Crystal; Symmetry; System; observed; Theory; Remark; Result
La2Ga2Sn; Cmcm; -; -; DFT-r2SCAN; metallic, and in good metals electrons carry most of the heat; "bulk-to-shear modulus ratio 1.52; longitudinal sound velocity vL 4.27 km s⁻¹; shear wave velocity 2.53 km s⁻¹; average elastic wave velocity vm 2.80 km s⁻¹; Debye temperature θD 277 K; minimum lattice thermal conductivity 0.57 W/(m·K)"
monoclinic Au2Cu5Pd4; C2/m, No. 12; -; -; DFT-r2SCAN; -; Fermi-level DOS including spin-orbit effects 0.34 per eV per atom
tetragonal TiHoSi; P4/nmm, No. 129; -; -; DFT-r2SCAN; -; "imaginary dielectric function ε2 (interband only) at 3 eV 12; imaginary dielectric function ε2 (interband only) at 5 eV 6.6"
hexagonal AgCs3Te; P63/m, No. 176; uniaxial [0001] strain of -1.5%; -; r²SCAN+rVV10; doubtful; density of states within about 0.2 eV of the Fermi energy 0.359 states/eV per atom
(101) orthorhombic Sr2LiNH2 surface; Pnma, No. 62; top layer SrH, then H; -; DFT-r2SCAN; -; γ_surf 0.48 J/m^2
cubic Nb4NaK3O12; Im-3m, No. 229; ε_biax = -2.4% in the (111) plane; -; DFT-PBEsol; -; volume per atom 12.2 Å³/atom
monoclinic WLaBa2O6; C2/m, No. 12; -; -; r²SCAN+U; -; "elastic tensor component C11 204 GPa; elastic tensor component C12 78.1 GPa; elastic tensor component C13 106 GPa; elastic tensor component C22 204 GPa; elastic tensor component C23 102 GPa; elastic tensor component C33 199 GPa"
orthorhombic Fe4Bi2O9; Pbam, No. 55; -; density = 6530 kg/m³; r²SCAN+U; -; "energy above the ground-state hull 0.0 meV/atom; ρ 6.35 g/cm^3; formation energy per atom including spin-orbit coupling -1.536 eV per atom"
Rb2CrCl2F4; I4/mmm; -; -; r²SCAN+U; -; volume per atom 20.6 Å³/atom
Na2Mo4O13; P-1; -; -; DFT-r2SCAN; -; conduction-band effective mass 1.90 m_0
triclinic Zr2Hf4Mg3; P-1, No. 2; under 1 GPa pressure; -; PET-MAD-S 1.6 (machine-learned potential); -; volume per atom 22.5 Å³/atom
half-Heusler NiErSb; F-43m, No. 216; -; -; DFT-r2SCAN; signs depend on the cell's orientation; electronic contribution to the Pockels coefficient r41 2.94 pm/V
monoclinic Cd2ZnMgS3Se; Cm, No. 8; -; -; DFT-r2SCAN; -; conduction-band effective mass 0.18 m_0
triclinic ScMnCdHoO6; P-1, No. 2; -; -; r²SCAN+U; -; ΔHf -2.85 eV per atom
triclinic PtSi3P2; P1, No. 1; H interstitial defect, at the chemical potential limit most favorable to the defect; -; r²SCAN with HSE06 band edges; further charges may be stable; "charge-state +1 formation energy (EF at the VB maximum) 0.87 eV; charge-state -1 formation energy (EF at the VB maximum) 2.75 eV"
Mg6Zn2TeSe2S5; P-4m2; -; -; DFT-r2SCAN; -; "ρ 3.15 g/cm^3; E_compound − E_competing phases 34 meV/atom; cohesive energy per atom 3.58 eV per atom"
garnet YAG; -; Na hopping between interstitial positions, charge state +1; -; RPA+ on HSE06's orbitals; this method missed its lab check; migration energy along the [1 -1 1] direction 0.42 eV
amorphous As29S71 (at.%); -; -; -; r²SCAN with HSE06's shift; a learned potential made the glass; n at 1550 nm 2.326
orthorhombic Cu3La2; Cmcm, No. 63; -; -; DFT-r2SCAN; -; ΔHf -0.17 eV per atom
hcp ruthenium; P63/mmc, No. 194; -; shear modulus = 172 GPa, Young's modulus = 414 GPa (hcp, 293 K, static), Poisson's ratio = 0.25 (hcp), C11 = 562.6 GPa (hcp), C12 = 188 GPa (hexagonal, single crystal, 298 K), C13 = 175 GPa (single crystal, 295 K, picosecond acoustics); DFT-r2SCAN; -; "isotropic modulus of rigidity 209 GPa; Young's modulus (isotropic average) 520 GPa; isotropic Poisson's ratio 0.245; elastic modulus C11 610 GPa; elastic modulus C12 200 GPa; elastic modulus C13 188 GPa"
SrDyCuSe3; Pnma; -; smallest direct gap = 2.14 eV (powder, optical absorption); DFT-HSE06; 4f levels left out; theoretical energy band gap 1.89 eV
rhombohedral ScAuS2; R3m, No. 160; -; -; DFT-r2SCAN; signs depend on the cell's orientation; "second-harmonic generation coefficient d33 -41.2 pm/V; second-harmonic generation coefficient d31 -20.5 pm/V; second-harmonic generation coefficient d22 2.85 pm/V"
Na2Cd3(P2O7)2; P-1; -; -; DFT-r2SCAN; -; ΔHf -2.22 eV per atom
EuCo9Si2; I41/amd; -; -; DFT-r2SCAN; -; "plasma frequency ωp 2.46 eV; root-mean-square Fermi velocity 1.77 ×10⁵ m/s; ρλ 19.8 ×10⁻¹⁶ Ω m²; minimum plasma frequency 2.40 eV; ωp,max 2.59 eV; ρ0λ along the best axis 18.8 ×10⁻¹⁶ Ω m²"